Simulation summary

formula, space group, functional, remark, result, expt.
O1 Zr3, "R32, rhombohedral", r²SCAN, -, phonon cut-off frequency ν_max 437 1/cm; arithmetic mean of the phonon frequencies 229 1/cm; θD (from mean phonon frequency) 439 K; largest phonon DOS gap 132 1/cm; energy of zero-point lattice vibrations 42.6 meV atom⁻¹; mass-specific isochoric heat capacity at 298 K 0.306 J g⁻¹ K⁻¹, -
Ge3 S4 Sr1, "Pm, monoclinic", r²SCAN, -, phonon cut-off frequency ν_max 361 1/cm; maximum longitudinal phonon frequency at the Gamma point 361 1/cm; arithmetic mean of the phonon frequencies 172 1/cm; θD (from mean phonon frequency) 331 K; largest phonon DOS gap 0 1/cm; energy of zero-point lattice vibrations 32.1 meV atom⁻¹, -
Ag1 Au1 F3, "Pmmn, orthorhombic", r²SCAN, "has imaginary modes; may be too low, without LO-TO splitting", phonon cut-off frequency ν_max 560 1/cm, -
beta-LiIO3, -, r²SCAN, -, phonon cut-off frequency ν_max 850 1/cm; maximum longitudinal phonon frequency at the Gamma point 848 1/cm; arithmetic mean of the phonon frequencies 364 1/cm; θD (from mean phonon frequency) 698 K; largest phonon DOS gap 208 1/cm; energy of zero-point lattice vibrations 67.7 meV atom⁻¹, "LiIO3 (hexagonal, P63): Debye temperature = 311.2 K (298 K, from elastic constants, Hill average of single-crystal elastic constants)"
tapiolite FeTa2O6, -, r2SCAN+U, -, phonon cut-off frequency ν_max 890 1/cm; arithmetic mean of the phonon frequencies 359 1/cm; θD (from mean phonon frequency) 688 K; largest phonon DOS gap 0 1/cm; energy of zero-point lattice vibrations 66.7 meV atom⁻¹; mass-specific isochoric heat capacity at 298 K 0.334 J g⁻¹ K⁻¹, -
Ag1 As1 In2 S2, "I-4m2, tetragonal", r2SCAN+rVV10, "may be too low, without LO-TO splitting", phonon cut-off frequency ν_max 312 1/cm, -
Co1 Ge1 Y1, "Pnma, orthorhombic", r²SCAN, -, phonon cut-off frequency ν_max 244 1/cm; arithmetic mean of the phonon frequencies 162 1/cm; θD (from mean phonon frequency) 310 K; largest phonon DOS gap 0 1/cm; energy of zero-point lattice vibrations 30.0 meV atom⁻¹; mass-specific isochoric heat capacity at 298 K 0.322 J g⁻¹ K⁻¹, -
B36 C1 Ca2 Si9, "Cm, monoclinic", r²SCAN, -, phonon cut-off frequency ν_max 1101 1/cm; arithmetic mean of the phonon frequencies 600 1/cm; θD (from mean phonon frequency) 1151 K; largest phonon DOS gap 42 1/cm; energy of zero-point lattice vibrations 111.6 meV atom⁻¹; mass-specific isochoric heat capacity at 298 K 0.869 J g⁻¹ K⁻¹, -
Ni1 O6 Rh1 Sr2, "I4/m, tetragonal", r2SCAN+U, -, phonon cut-off frequency ν_max 710 1/cm; arithmetic mean of the phonon frequencies 307 1/cm; θD (from mean phonon frequency) 588 K; largest phonon DOS gap 77 1/cm; energy of zero-point lattice vibrations 57.0 meV atom⁻¹; mass-specific isochoric heat capacity at 298 K 0.468 J g⁻¹ K⁻¹, -
Ag1 O7 P2 Sc1, "P2_1/c, monoclinic", r²SCAN, -, phonon cut-off frequency ν_max 1253 1/cm; maximum longitudinal phonon frequency at the Gamma point 1253 1/cm; arithmetic mean of the phonon frequencies 473 1/cm; θD (from mean phonon frequency) 908 K; largest phonon DOS gap 186 1/cm; energy of zero-point lattice vibrations 88.0 meV atom⁻¹, -
CuAu-type In0.5Ga0.5P, -, r²SCAN, -, phonon cut-off frequency ν_max 371 1/cm; maximum longitudinal phonon frequency at the Gamma point 368 1/cm; arithmetic mean of the phonon frequencies 226 1/cm; θD (from mean phonon frequency) 433 K; largest phonon DOS gap 90 1/cm; energy of zero-point lattice vibrations 42.0 meV atom⁻¹, "In0.5Ga0.5P (R3m): zone-centre LO phonon = 380 cm⁻¹ (film, GaP-like LO mode, spontaneously ordered alloy, approximate, Raman scattering)"
InGaAsP, R3m, r2SCAN+rVV10, -, phonon cut-off frequency ν_max 343 1/cm; maximum longitudinal phonon frequency at the Gamma point 342 1/cm; arithmetic mean of the phonon frequencies 191 1/cm; θD (from mean phonon frequency) 366 K; largest phonon DOS gap 23 1/cm; energy of zero-point lattice vibrations 35.5 meV atom⁻¹, -
Ag2 Cd1 S2 Se2 Sn1, "C2, monoclinic", r2SCAN+rVV10, -, phonon cut-off frequency ν_max 349 1/cm; maximum longitudinal phonon frequency at the Gamma point 349 1/cm; arithmetic mean of the phonon frequencies 145 1/cm; θD (from mean phonon frequency) 278 K; largest phonon DOS gap 48 1/cm; energy of zero-point lattice vibrations 27.0 meV atom⁻¹, -
CsSO3F, P21/c, r²SCAN, -, phonon cut-off frequency ν_max 1334 1/cm; maximum longitudinal phonon frequency at the Gamma point 1334 1/cm; arithmetic mean of the phonon frequencies 415 1/cm; θD (from mean phonon frequency) 796 K; largest phonon DOS gap 336 1/cm; energy of zero-point lattice vibrations 77.2 meV atom⁻¹, -
Al1 Fe6 Ge1, "P4/mmm, tetragonal", r²SCAN, -, phonon cut-off frequency ν_max 373 1/cm; arithmetic mean of the phonon frequencies 219 1/cm; θD (from mean phonon frequency) 420 K; largest phonon DOS gap 37 1/cm; energy of zero-point lattice vibrations 40.8 meV atom⁻¹; mass-specific isochoric heat capacity at 298 K 0.415 J g⁻¹ K⁻¹, -
Ag2 Si2 Sr1, "I4/mmm, tetragonal", r²SCAN, -, phonon cut-off frequency ν_max 409 1/cm; arithmetic mean of the phonon frequencies 163 1/cm; θD (from mean phonon frequency) 312 K; largest phonon DOS gap 135 1/cm; energy of zero-point lattice vibrations 30.3 meV atom⁻¹; mass-specific isochoric heat capacity at 298 K 0.325 J g⁻¹ K⁻¹, -
Ba2 Ge2 Mg1 O7, "P-42_1m, tetragonal", r²SCAN, -, phonon cut-off frequency ν_max 853 1/cm; maximum longitudinal phonon frequency at the Gamma point 853 1/cm; arithmetic mean of the phonon frequencies 346 1/cm; θD (from mean phonon frequency) 664 K; largest phonon DOS gap 155 1/cm; energy of zero-point lattice vibrations 64.4 meV atom⁻¹, -
Ca1 Pt1 Si3, "I4mm, tetragonal", r²SCAN, -, phonon cut-off frequency ν_max 418 1/cm; arithmetic mean of the phonon frequencies 219 1/cm; θD (from mean phonon frequency) 419 K; largest phonon DOS gap 23 1/cm; energy of zero-point lattice vibrations 40.6 meV atom⁻¹; mass-specific isochoric heat capacity at 298 K 0.351 J g⁻¹ K⁻¹, "Debye temperature = 370 K (polycrystal, calorimetric, T^3 term of low-temperature specific heat)"
Fe1 Mg2 O6 Ta1, "R3, rhombohedral", r2SCAN+U, -, phonon cut-off frequency ν_max 802 1/cm; maximum longitudinal phonon frequency at the Gamma point 801 1/cm; arithmetic mean of the phonon frequencies 381 1/cm; θD (from mean phonon frequency) 731 K; largest phonon DOS gap 70 1/cm; energy of zero-point lattice vibrations 70.8 meV atom⁻¹, -
Li4Ga3Si3O12Cl, P-43n, r²SCAN, -, phonon cut-off frequency ν_max 1019 1/cm; arithmetic mean of the phonon frequencies 446 1/cm; θD (from mean phonon frequency) 856 K; largest phonon DOS gap 209 1/cm; energy of zero-point lattice vibrations 83.0 meV atom⁻¹; mass-specific isochoric heat capacity at 298 K 0.716 J g⁻¹ K⁻¹, -
Pb2CdBr6, P-3, r2SCAN+rVV10, -, phonon cut-off frequency ν_max 159 1/cm; maximum longitudinal phonon frequency at the Gamma point 158 1/cm; arithmetic mean of the phonon frequencies 89 1/cm; θD (from mean phonon frequency) 171 K; largest phonon DOS gap 0 1/cm; energy of zero-point lattice vibrations 16.6 meV atom⁻¹, -
ordered PtSe1.5S0.5, "P-3m1, trigonal", r2SCAN+rVV10, "may be too low, without LO-TO splitting", phonon cut-off frequency ν_max 336 1/cm, -
AsOF3, P1, r2SCAN+rVV10, -, phonon cut-off frequency ν_max 946 1/cm; maximum longitudinal phonon frequency at the Gamma point 941 1/cm; arithmetic mean of the phonon frequencies 382 1/cm; θD (from mean phonon frequency) 733 K; largest phonon DOS gap 75 1/cm; energy of zero-point lattice vibrations 71.0 meV atom⁻¹, -
Ac6OsO12, R-3, r²SCAN, -, phonon cut-off frequency ν_max 691 1/cm; arithmetic mean of the phonon frequencies 268 1/cm; θD (from mean phonon frequency) 514 K; largest phonon DOS gap 46 1/cm; energy of zero-point lattice vibrations 49.8 meV atom⁻¹; mass-specific isochoric heat capacity at 298 K 0.230 J g⁻¹ K⁻¹, -
Al1 Dy3 Ni1 S7, "P6_3, hexagonal", r²SCAN, -, phonon cut-off frequency ν_max 500 1/cm; maximum longitudinal phonon frequency at the Gamma point 499 1/cm; arithmetic mean of the phonon frequencies 211 1/cm; θD (from mean phonon frequency) 404 K; largest phonon DOS gap 71 1/cm; energy of zero-point lattice vibrations 39.2 meV atom⁻¹, -
Bi1 La1 O6 Sr2, "R-3, rhombohedral", r²SCAN, -, phonon cut-off frequency ν_max 638 1/cm; arithmetic mean of the phonon frequencies 263 1/cm; θD (from mean phonon frequency) 504 K; largest phonon DOS gap 90 1/cm; energy of zero-point lattice vibrations 48.8 meV atom⁻¹; mass-specific isochoric heat capacity at 298 K 0.342 J g⁻¹ K⁻¹, -
Al1 Gd3 O6, "Cmc2_1, orthorhombic", r²SCAN, -, phonon cut-off frequency ν_max 775 1/cm; maximum longitudinal phonon frequency at the Gamma point 775 1/cm; arithmetic mean of the phonon frequencies 341 1/cm; θD (from mean phonon frequency) 655 K; largest phonon DOS gap 59 1/cm; energy of zero-point lattice vibrations 63.5 meV atom⁻¹, -
Ce1 P12 Ru4, "Im-3, cubic", r²SCAN, "may be too low, without LO-TO splitting", phonon cut-off frequency ν_max 478 1/cm, -
Cs1 I3 Ti1, "C2/c, monoclinic", r2SCAN+U+rVV10, -, phonon cut-off frequency ν_max 213 1/cm; maximum longitudinal phonon frequency at the Gamma point 212 1/cm; arithmetic mean of the phonon frequencies 86 1/cm; θD (from mean phonon frequency) 165 K; largest phonon DOS gap 49 1/cm; energy of zero-point lattice vibrations 16.0 meV atom⁻¹, -
Se2 W1, "P-6m2, hexagonal", r2SCAN+rVV10, -, phonon cut-off frequency ν_max 311 1/cm; arithmetic mean of the phonon frequencies 190 1/cm; θD (from mean phonon frequency) 364 K; largest phonon DOS gap 35 1/cm; energy of zero-point lattice vibrations 35.3 meV atom⁻¹; mass-specific isochoric heat capacity at 298 K 0.203 J g⁻¹ K⁻¹, "Se2 W1 (P63/mmc): Debye temperature = 235 K (polycrystal, calorimetric, relaxation calorimetry)"
CaLaNS, R3m, r²SCAN, -, phonon cut-off frequency ν_max 470 1/cm; maximum longitudinal phonon frequency at the Gamma point 469 1/cm; arithmetic mean of the phonon frequencies 215 1/cm; θD (from mean phonon frequency) 412 K; largest phonon DOS gap 14 1/cm; energy of zero-point lattice vibrations 39.9 meV atom⁻¹, -
Ba3 Co1 O9 Sn2, "P-3m1, trigonal", r2SCAN+U, -, phonon cut-off frequency ν_max 754 1/cm; maximum longitudinal phonon frequency at the Gamma point 752 1/cm; arithmetic mean of the phonon frequencies 280 1/cm; θD (from mean phonon frequency) 537 K; largest phonon DOS gap 0 1/cm; energy of zero-point lattice vibrations 52.1 meV atom⁻¹, -